Simulation summary

Q: What does r²SCAN with the coupling to phonons give for ScS (scandium monosulfide) in P6_3/mmc (spin-orbit: if heavy)?
A: The Sommerfeld constant from r2SCAN with any spin-orbit coupling correction included is 3.44 mJ/(mol K²).
In the lab, ScS (Fm-3m) shows a Sommerfeld coefficient of 5.16 mJ/(mol K²) (below 9 K, from the specific heat, on a polycrystal).